First-principles data

Task: estimate the PBEsol+SOC result for B2 HfRu (Pm-3m).
Answer: density of states within about 0.2 eV of the Fermi energy 0.225 states/eV per atom and average v_F 6.706 10⁵ m/s

Q: What does LDA give for alpha-Ca (under 3 GPa pressure) (remark: doubtful: the average over energy may be far from the value at the Fermi level itself, and can even change the other way)?
A: The density of states within about 0.2 eV of the Fermi energy is 1.022 states/eV per atom.

Task: estimate the PBE result for cubic VSi (Fm-3m, #225).
Answer: density of states within about 0.2 eV of the Fermi energy 1.002 states/eV per atom, average v_F 3.538 10⁵ m/s, elastic constant C11 308.6 GPa, elastic constant C12 55.24 GPa and elastic constant C44 -4.28 GPa

Task: estimate the PBE result for hexagonal BN (P-6m2, #187).
Answer: density of states within about 0.2 eV of the Fermi energy 0.217 states/eV per atom, average v_F 8.699 10⁵ m/s and relative energy vs. the sphalerite-type polymorph 2531 meV atom⁻¹

Task: estimate the PW91 result for hexagonal HfTaN2 (P-6m2, #187).
Answer: density of states within about 0.2 eV of the Fermi energy 0.322 states/eV per atom and average v_F 4.922 10⁵ m/s

Q: What does rev-vdW-DF2 give for B2 ScAg (Pm-3m, #221)?
A: The density of states within about 0.2 eV of the Fermi energy is 0.838 states/eV per atom and the average v_F is 4.336 10⁵ m/s.

Q: What does LDA give for monoclinic Co2Al5 (C2/m, #12)?
A: The density of states within about 0.2 eV of the Fermi energy is 0.409 states/eV per atom.

Q: What does PBE give for trigonal ZrNbCN (P3m1, #156)?
A: The density of states within about 0.2 eV of the Fermi energy is 0.202 states/eV per atom and the average v_F is 4.669 10⁵ m/s.

Task: estimate the WC+SOC result for tetragonal RuNi (P4/mmm, #123) (sheared by +1.5% between the [001] and [100] axes).
Answer: density of states within about 0.2 eV of the Fermi energy 1.388 states/eV per atom and average v_F 3.590 10⁵ m/s

Q: What does r2SCAN give for cubic YB6 (Pm-3m, #221) (+4.5% (001) biaxial strain, out-of-plane dimension fixed)?
A: The density of states within about 0.2 eV of the Fermi energy is 0.130 states/eV per atom, the strain energy per atom is 56.37 meV atom⁻¹ and the ⟨σ_∥⟩ (tension positive) is 18.62 GPa.

Task: estimate the LDA result for trigonal NbTa2C3 (P-3m1, #164).
Answer: density of states within about 0.2 eV of the Fermi energy 0.320 states/eV per atom

Q: What does r2SCAN give for orthorhombic Zr3HfN4 (Cmmm, #65) (lattice fixed to that of Zr3TiN4)?
A: The density of states within about 0.2 eV of the Fermi energy is 0.311 states/eV per atom.

Q: What does PBEsol give for gamma-TiAl?
A: The density of states within about 0.2 eV of the Fermi energy is 0.907 states/eV per atom, the average v_F is 3.679 10⁵ m/s, the orientationally averaged unscreened plasma frequency is 4.915 eV, the in-plane Drude plasma frequency is 5.090 eV, the c-axis unscreened plasma energy is 4.544 eV and the ρ × λ (directional average) is 8.680 10⁻¹⁶ Ω m².

Task: estimate the PBEsol result for tetragonal TiAgCuAl (P4mm, #99).
Answer: density of states within about 0.2 eV of the Fermi energy 0.692 states/eV per atom, average v_F 3.625 10⁵ m/s, Voigt–Reuss–Hill shear modulus 52.12 GPa, Hill Young's modulus E_H 137.9 GPa, elastic constant C11 184.8 GPa and elastic constant C12 87.47 GPa

Task: estimate the PBEsol result for ZrWC2 (P-6m2).
Answer: density of states within about 0.2 eV of the Fermi energy 0.176 states/eV per atom, average v_F 5.021 10⁵ m/s, Voigt–Reuss–Hill shear modulus 158.5 GPa, Hill Young's modulus E_H 406.0 GPa, elastic constant C11 551.7 GPa and elastic constant C12 194.2 GPa

Q: What does SCC-DFTB (tight binding) give for hcp Ag (P63/mmc, #194)?
A: The density of states within about 0.2 eV of the Fermi energy is 0.354 states/eV per atom and the average v_F is 11.11 10⁵ m/s.

Task: estimate the WC result for hexagonal Co2AgTi (P-6m2, #187).
Answer: density of states within about 0.2 eV of the Fermi energy 0.847 states/eV per atom, average v_F 3.139 10⁵ m/s, spin polarization around the Fermi energy -7.25 % and maximum atom-resolved spin moment 0.649 μ_B

Task: estimate the r2SCAN result for rhombohedral PtSnO2 (R-3m, #166) (lattice fixed to that of PtCoO2).
Answer: density of states within about 0.2 eV of the Fermi energy 0.348 states/eV per atom and average v_F 4.829 10⁵ m/s

Q: What does PBE+SOC give for CsCl-type SrCd?
A: The density of states within about 0.2 eV of the Fermi energy is 0.696 states/eV per atom and the average v_F is 5.746 10⁵ m/s.

Q: What does PBEsol give for tetragonal TiTaAl2 (I4/mmm, #139)?
A: The density of states within about 0.2 eV of the Fermi energy is 0.624 states/eV per atom, the average v_F is 4.293 10⁵ m/s, the Voigt–Reuss–Hill shear modulus is 73.57 GPa, the Hill Young's modulus E_H is 188.6 GPa, the elastic constant C11 is 188.6 GPa and the elastic constant C12 is 143.0 GPa.

Task: estimate the LDA result for α-Ga (sheared by +3.6% between the [010] and [001] axes).
Answer: density of states within about 0.2 eV of the Fermi energy 0.213 states/eV per atom, average v_F 7.934 10⁵ m/s, strain energy per atom 3.389 meV atom⁻¹ and τ_shear 1.639 GPa

Task: estimate the LDA result for cubic MoRu2Al (Fm-3m, #225) (remark: doubtful: the average over energy may be far from the value at the Fermi level itself, and can even change the other way).
Answer: density of states within about 0.2 eV of the Fermi energy 1.051 states/eV per atom

Q: What does r2SCAN give for tetragonal HfZrC2 (P4/mmm, #123)?
A: The density of states within about 0.2 eV of the Fermi energy is 0.120 states/eV per atom, the orientationally averaged unscreened plasma frequency is 3.281 eV, the in-plane Drude plasma frequency is 3.256 eV, the c-axis unscreened plasma energy is 3.330 eV, the ρ × λ (directional average) is 31.84 10⁻¹⁶ Ω m² and the basal-plane ρλ is 32.88 10⁻¹⁶ Ω m².

Q: What does r2SCAN give for AlB2-type VB2?
A: The density of states within about 0.2 eV of the Fermi energy is 0.382 states/eV per atom, the average v_F is 5.101 10⁵ m/s, the orientationally averaged unscreened plasma frequency is 6.146 eV, the in-plane Drude plasma frequency is 5.793 eV, the c-axis unscreened plasma energy is 6.798 eV and the ρ × λ (directional average) is 7.257 10⁻¹⁶ Ω m².

Task: estimate the r2SCAN result for B2 RuAl (Pm-3m) (+1.6% uniaxial strain along [110], other dimensions held).
Answer: density of states within about 0.2 eV of the Fermi energy 0.762 states/eV per atom, average v_F 5.738 10⁵ m/s, orientationally averaged unscreened plasma frequency 7.914 eV, ρ × λ (directional average) 5.639 10⁻¹⁶ Ω m², strain energy per atom 3.989 meV atom⁻¹ and longitudinal stress in uniaxial tension (+) or compression (−) 5.901 GPa

Task: estimate the PBEsol result for AlB2-type MgB2 (-0.8% [0001] uniaxial strain).
Answer: density of states within about 0.2 eV of the Fermi energy 0.232 states/eV per atom, average v_F 8.483 10⁵ m/s, orientationally averaged unscreened plasma frequency 7.157 eV, in-plane Drude plasma frequency 7.206 eV, c-axis unscreened plasma energy 7.058 eV and ρ × λ (directional average) 8.926 10⁻¹⁶ Ω m²
As measured, MgB2 (P6/mmm) has a plasma energy of 6.3 eV (roughly, along c, from the spectral weight below 1.7 eV, at room temperature, by ellipsometry and reflectivity, on a single crystal). As measured, unstrained MgB2 (P6/mmm) has a plasma energy of 6.3 eV (in the basal plane, 295 K, ellipsometry and reflectivity).

Q: What does AM05 give for ω-Ti?
A: The density of states within about 0.2 eV of the Fermi energy is 0.964 states/eV per atom, the average v_F is 2.351 10⁵ m/s, the Voigt–Reuss–Hill shear modulus is 65.30 GPa, the Hill Young's modulus E_H is 165.4 GPa, the elastic constant C11 is 205.4 GPa and the elastic constant C12 is 84.27 GPa.
Measurements on Ti (P6/mmm) find a shear modulus of 60 GPa (polycrystal, resonant ultrasound), a Young's modulus of 152 GPa (polycrystal, resonant ultrasound), a C11 of 178.9 GPa (300 K, measured polycrystal stiffness) and a C12 of 90.2 GPa (300 K, measured polycrystal stiffness).

Q: What does PBEsol give for trigonal HfNbC2 (P-3m1, #164) (lattice fixed to that of TaNbC2)?
A: The density of states within about 0.2 eV of the Fermi energy is 0.325 states/eV per atom, the average v_F is 5.352 10⁵ m/s, the orientationally averaged unscreened plasma frequency is 4.789 eV, the in-plane Drude plasma frequency is 5.008 eV, the c-axis unscreened plasma energy is 4.316 eV and the ρ × λ (directional average) is 12.28 10⁻¹⁶ Ω m².

Q: What does r2SCAN give for trigonal TaWMoN3 (P3m1, #156)?
A: The density of states within about 0.2 eV of the Fermi energy is 0.447 states/eV per atom, the Voigt–Reuss–Hill shear modulus is 181.7 GPa, the Hill Young's modulus E_H is 468.5 GPa, the elastic constant C11 is 654.5 GPa, the elastic constant C12 is 180.6 GPa and the elastic constant C13 is 237.2 GPa.

Task: estimate the PBE result for AlB2-type TiB2 (P6/mmm, #191).
Answer: density of states within about 0.2 eV of the Fermi energy 0.135 states/eV per atom, c-axis unscreened plasma energy 3.364 eV, ρ × λ (directional average) 23.21 10⁻¹⁶ Ω m², basal-plane ρλ 21.22 10⁻¹⁶ Ω m² and ρ_0λ along c 28.55 10⁻¹⁶ Ω m²

Task: estimate the revPBE result for tetragonal NiCuIn (I4mm, #107).
Answer: density of states within about 0.2 eV of the Fermi energy 0.479 states/eV per atom and average v_F 6.955 10⁵ m/s

Task: estimate the PBE result for TaCo2Al (P4/mmm).
Answer: density of states within about 0.2 eV of the Fermi energy 0.727 states/eV per atom and average v_F 3.611 10⁵ m/s